1. CdZnCl₄ (space group Pc): r²SCAN+rVV10 density 3.53 g cm⁻³, atomization energy per atom 2.78 eV/atom
2. NaSbF₆ (space group Fm3̄m), P = 3 GPa: DFT (LDA) volume 16.0 A^3/atom [lab value: NaSbF6 (Fm-3m) at ambient pressure: volume 17.13 Å³/atom (diffraction)]